Calculations on Nb8Os (space group I4/mmm) with MN12-L yield a density of states within about 0.2 eV of the Fermi level of 0.978 states/eV per atom.
Calculations on the point defect W_Mo in WMoS₄ (space group No. 38) (under the most favorable growth conditions for the defect) with r²SCAN+rVV10 with HSE06 band edges yield a formation energy with Fermi level at valence band top (charge 0) of 0.04 eV.
With PBEsol, we obtain for Y3Rh2Ag (space group P4/mmm) (+1.5% biaxial strain in the (001) plane) (remark: doubtful) a density of states within about 0.2 eV of the Fermi level of 0.719 states/eV per atom and an energy relative to the unstrained cell of 2.973 meV/atom.
Calculations on TmMnGe (space group No. 62) with r²SCAN yield a net moment without 4f moments of 0.00 μB per formula unit.
With r²SCAN+rVV10, we obtain for Tl5AgS8 (space group P-4) a density of 6.31 g/cm³ and a cohesive energy of 2.99 eV/atom.
Calculations on MgTa₂O₆ (space group No. 136) with r²SCAN+rVV10, corrected for spin-orbit coupling yield a computed least direct gap of 3.46 eV. In the lab, it shows a band gap of 4.28 eV (absorption edge in optical transmission).
With vdW-DF3-opt1, we obtain for SnSi₄Ge₅ (space group No. 44) (remark: doubtful: the gap is so narrow that the bands may be inverted) a mean electron effective mass of 0.26 m_e.
With HSE06, we obtain for the SrAl₂SiS₆(021) surface (space group No. 15) (Al termination above AlS₄, from the bulk band edges) a surface ionization energy of 7.0 eV.
Calculations on Mg₂GaVO₆ (space group No. 146) with r²SCAN yield a powder d of 8.92 pm/V, a largest d with pump and harmonic polarised alike of 12.3 pm/V and a Miller ratio of 0.170 pm/V.
Calculations on Hg2SnSe4 (space group I-4) with HSE06 yield a computed least direct gap of 1.01 eV, a computed band gap with spin-orbit coupling of 0.87 eV and a computed least direct gap with spin-orbit coupling of 0.87 eV.
With RPA+ on HSE06's orbitals, we obtain for Be migration by the interstitial mechanism in AlN (wurtzite, charge +2) (remark: The lowest form's or the saddle's largest moves, in the smaller cell and then in HSE06, add up to over 0.8 Å, so HSE06's value is less sure; this method missed its lab check) a migration barrier (within the (0 0 1) plane) of 0.94 eV.
Calculations on NiRhZnIn (space group No. 47) with r²SCAN yield a nearest neighbours (Ni–In) of 2.64 Å and a nearest neighbours (Rh–Zn) of 2.64 Å.
With OFR2, we obtain for MnRh₂Si (space group No. 225) a density of states within about 0.2 eV of the Fermi level of 0.437 states/eV per atom, a mean Fermi velocity of 4.262 10⁵ m/s, a spin polarisation near the Fermi level of 24.41 % and a largest spin moment on one atom of 3.701 μB.
Calculations on Bi₂InTaO₇ (space group No. 74) with r²SCAN yield a field gradient Vzz (In) of 11.7 ×10²¹ V/m², a field gradient's asymmetry (In) of 0.60, a quadrupole coupling size (In) of 217 MHz, a highest NQR line (In) of 35.2 MHz, a field gradient Vzz (Ta) of 16.8 ×10²¹ V/m² and a field gradient's asymmetry (Ta) of 0.07.
With r²SCAN with HSE06 band edges, we obtain for the point defect Mg_Y in Cs₃Y(PO₄)₂ (space group No. 4) (on the 2a site, fractional coordinates 0.34, 0.79, 0.34) (remark: further charges may be stable) a zero phonon line (electron capture at charge 0) of 4.39 eV, a relaxation energy (electron capture at charge 0) of 1.52 eV, a mean phonon energy (electron capture at charge 0) of 71 meV, a classical barrier to nonradiative capture (electron capture at charge 0) of 1.37 eV, an emission peak if radiative (electron capture at charge 0) of 2.88 eV and an emission width at 300 K (electron capture at charge 0) of 0.82 eV.
With r²SCAN, we obtain for Ag2CoV2S6 (space group C2/m) a magnetisation of 0.16 T.